Values from experiment

formula & method & unit cell volume [Å³] \\
\hline
Be (hcp, P63/mmc, 2 atoms per cell) & experiment & 16 \\
K5Nb3O3F14 (Pmn21, Z = 4, 223 K, diffraction) & experiment & 1800 \\
RhSn (FeSi type, P213, Z = 4) & experiment & 135 \\
GaTh2 (CuAl2 type, I4/mcm, 12 atoms per cell) & experiment & 331 \\
Gd3GaFeS7 (P63, Z = 2, 293 K, diffraction) & experiment & 499 \\
BaPr2MnS5 (I4/mcm, 36 atoms per cell, diffraction) & experiment & 858 \\
HgAl2Se4 (defect chalcopyrite, I-4, Z = 2, 298 K) & experiment & 350 \\
Mn2Sn (C7, P63/mmc, 6 atoms per cell) & experiment & 93 \\
Zr(FeGe)6 (P6/mmm, Z = 1, 300 K, powder neutron diffraction) & experiment & 178 \\
Li2TlAu (F-43m, 16 atoms per cell, diffraction) & experiment & 281 \\
Mn2CoSn (F-43m, Z = 4, polycrystal, powder XRD) & experiment & 222 \\
KH2PO4 (tetragonal, I-42d, 32 atoms per cell, single crystal) & experiment & 387 \\
Li2MgCl4 (inverse spinel, Fd-3m, 56 atoms per cell, powder, diffraction) & experiment & 1120 \\
CuBe (B2 (CsCl type), Pm-3m, 2 atoms per cell) & experiment & 19 \\
Bi2BaTa2O9 (Aurivillius, tetragonal, I4/mmm, Z = 2) & experiment & 396 \\
Sb2TeSe2 (R3m, hexagonal axes, Z = 3, diffraction) & experiment & 432 \\
C14H26CoO6 (P-1, 47 atoms per cell, 298 K, diffraction) & experiment & 417 \\
Eu2PBr (R-3m, hexagonal axes, Z = 3, diffraction) & experiment & 365 \\
TmCuSi (P63/mmc, Z = 2, diffraction) & experiment & 106 \\
Na14Al4O13 (P21/c, Z = 2, diffraction) & experiment & 837 \\
UO2 (fluorite type, Fm-3m, 12 atoms per cell) & experiment & 164 \\
Lu2CoGa8 (Ho2CoGa8 type, P4/mmm, 11 atoms per cell) & experiment & 190 \\
RbUClO3 (P21/m, 12 atoms per cell, 296 K, diffraction) & experiment & 251 \\
Sr2CdPt2 (Immm, 10 atoms per cell, 293 K, diffraction) & experiment & 249 \\